DFT results

At the optB88-vdW level, orthorhombic AtBr2Cl (Cmc21, No. 36) shows a mean atomic volume of 33.6 A^3/atom.
At the SevenNet-0 (machine-learned potential) level, HfZrAuCu (Cmm2) shows a mean atomic volume of 18.4 A^3/atom.
At the PBEsol level, orthorhombic BaCaAl4Se4Te4 (C222, No. 21) (-0.75% uniaxial strain along [010]) shows a mean atomic volume of 29.5 A^3/atom.
According to r2SCAN, monoclinic Sr2SnBr8 (C2/m, No. 12) has a mean atomic volume of 33.8 A^3/atom.
According to r2SCAN+rVV10, a disordered solid solution of Ti(S1−xSex)2 (x = 0.257) (P-3m1, No. 164) has a mean atomic volume of 20.1 A^3/atom.
According to r2SCAN, orthorhombic Y2NiRh2 (Immm, No. 71) has a mean atomic volume of 18.9 A^3/atom.
At the PET-OMat-S (machine-learned potential) level, Mn2CoIn (F-43m) (remark: not the ground state) shows a mean atomic volume of 14.5 A^3/atom.
At the r2SCAN level, cubic Mn6NiGaN2 (Fm-3m, No. 225) shows a mean atomic volume of 12.1 A^3/atom.
According to PBEsol, monoclinic palladium selenate (PdSeO4) (C2/c, No. 15) has a mean atomic volume of 15.8 A^3/atom.
According to LDA, Ir4In3Pb3 (P2/m) has a mean atomic volume of 20.3 A^3/atom.
According to r2SCAN, monoclinic SrAg2Sn2 (C2/m, No. 12) has a mean atomic volume of 25.7 A^3/atom. In the lab, SrAg2Sn2 (I4/mmm) shows a volume of 25.58 Å³/atom (diffraction).
At the vdW-DF2 level, orthorhombic Mg3STe2 (Imm2, No. 44) shows a mean atomic volume of 31.2 A^3/atom.